DFT results

compound & space group & system & functional & result & experiment \\
\hline
Cs4TcAg3P4 & P-43m & - & DFT (r2SCAN) & formation enthalpy -0.18 eV atom⁻¹ & - \\
ZrCuSiAs & P4/nmm, tetragonal & neutral arsenic monovacancy, calculated in a cell of 32 atoms & DFT (PBE) & average outward movement of the atoms coordinating the defect site -0.052 Å; greatest distance moved by any host atom 0.140 Å & - \\
C15 LuNi$_{2}$ & - & - & DFT (r2SCAN) & N(E) within ~0.2 eV of E$_{F}$ 0.596 states/eV per atom; isotropic shear modulus μ (Hill approximation) 59.49 GPa; VRH-averaged elastic modulus E 156.8 GPa; elastic tensor component C$_{11}$ 201.8 GPa; elastic tensor component C$_{12}$ 114.2 GPa; elastic tensor component C$_{44}$ 73.01 GPa & - \\
3R-calcium disilicide & - & - & AM05 & computed energy band gap 0.00 eV & band gap = 0 eV (3-layer polytype, metallic, no gap) \\
MgBe$_{2}$P$_{2}$ & P$\bar{3}$m1, trigonal & - & DFT (r2SCAN) & formation enthalpy -0.57 eV atom⁻¹ & - \\
B27-titanium monoboride & - & (201) surface plane & DFT (r2SCAN) & γ$_{surf}$ 3.28 J/m^2 & - \\
Li9U2S8 & R-3m & - & DFT (r2SCAN) & computed energy band gap 0.00 eV & - \\
alpha-SnO & P4/nmm & sheet, 2 layers & PBE+D3(BJ) & energy of cleavage 0.57 J/m^2 & - \\
RbBr$_{2}$ & C2/m, monoclinic & - & r2SCAN+rVV10 & frequency of the lowest Γ-point optical mode 43 cm-1; highest Γ-point phonon frequency including LO–TO splitting 229 cm-1 & - \\
SrCoS$_{2}$ & Cmcm, orthorhombic & - & r2SCAN+rVV10 & ρ 4.09 g cm⁻³; energy above the convex hull of competing phases 64 meV/atom; cohesive energy 4.70 eV atom⁻¹ & - \\
O3-NaRhO$_{2}$ & - & - & DFT (PBEsol) & elastic tensor component C$_{33}$ 163.0 GPa; elastic tensor component C$_{44}$ 57.62 GPa; isotropic Poisson ratio (VRH) 0.270; polycrystalline P-wave velocity 6.046 km s⁻¹; polycrystalline shear wave velocity 3.395 km s⁻¹; θ$_{D}$ from the mean sound velocity 510.2 K & - \\
CaAlSiO4F & C2/c & - & DFT (r2SCAN) & ρ 3.44 g cm⁻³; energy above the convex hull of competing phases -2 meV/atom; cohesive energy 6.26 eV atom⁻¹ & - \\
ZrOF & P4/mmm, tetragonal & - & DFT (r2SCAN) & magnetization M 0.00 μB/atom & - \\
rocksalt tin selenide & - & - & vdW-DF-cx & ρ 6.15 g cm⁻³; total DOS at the Fermi energy 0.021 per eV per atom & SnSe (Pnma): density = 6.18 g/cm³ (theoretical (fully dense) density) \\
RhCu7Be8 & Pm-3m & - & DFT (r2SCAN) & magnetization M 0.00 μB/atom & - \\
magnesium indium sulfide & Fd$\bar{3}$m, cubic & - & DFT (PBEsol) & ρ 4.079 g cm⁻³; nearest-neighbor distance averaged over all atoms 2.507 Å; lattice constant a 10.76 Å; average distance from the Mg site to its 4 nearest neighbors 2.464 Å & density = 4.132 g/cm³ (spinel, X-ray density), a = 10.719 Å (spinel) \\